* Hf0.75Sc0.25B2 in P6/mmm, random alloy: r²SCAN volume 10 Å³ per atom
* manganese metasilicate clinopyroxene: HSE06+D3 (remark: D3 may have made this false) volume 11 Å³ per atom [measured: volume = 11.39 Å³/atom (diffraction)]
* tetragonal Ir2NiCr in No. 123: r²SCAN volume 13 Å³ per atom
* wurtzite magnesium telluride: r²SCAN+rVV10 volume 33 Å³ per atom [measured: volume = 32.42 Å³/atom (diffraction)]
* CaF2-type iron disilicide: OFR2 volume 13 Å³ per atom [measured: FeSi2 (P4/mmm): volume = 12.88 Å³/atom (diffraction)]
* Mg2CdS2Te in P3m1: r²SCAN volume 21 Å³ per atom
* rhombohedral CdRb4Cl6 in No. 167: r²SCAN+rVV10 volume 31 Å³ per atom [measured: volume = 31.61 Å³/atom (diffraction)]
* monoclinic Sn4Te3S in No. 13: r²SCAN+rVV10 volume 31 Å³ per atom
* cubic SnTi3O in No. 221: r²SCAN volume 15 Å³ per atom
* monoclinic CuCaF6 in No. 12: r²SCAN volume 12 Å³ per atom
* B1 zinc oxide, uniaxially strained by -0.75% along [001]: GGA-PBEsol volume 10 Å³ per atom [measured: unstrained ZnO (P63mc): volume = 11.80 Å³/atom (diffraction)]
* hexagonal Am2Ge in No. 189: r²SCAN volume 27 Å³ per atom
* trigonal In2Rh3Mn in No. 164: r²SCAN volume 16 Å³ per atom
* Heusler GaCo2Ta, -3.6% (001) biaxial strain: HSE volume 13 Å³ per atom [measured: unstrained GaCo2Ta (Fm-3m): volume = 12.99 Å³/atom (diffraction)]
* triclinic cesium tribromide in No. 2: r²SCAN volume 48 Å³ per atom
* orthorhombic CuIrWNb in No. 25: GGA-PBEsol volume 15 Å³ per atom